First-principles data

ThSi2-type barium digermanide (space group No. 141)
functional: DFT (LDA)
average volume per atom: 26 Å³ per atom
experiment: volume 27.93 Å³/atom (diffraction)

Rb12Th6Se19 (space group P-1)
functional: hybrid DFT (HSE06)
computed minimum direct band gap: 2.68 eV
computed electronic band gap Eg with SOC included: 2.62 eV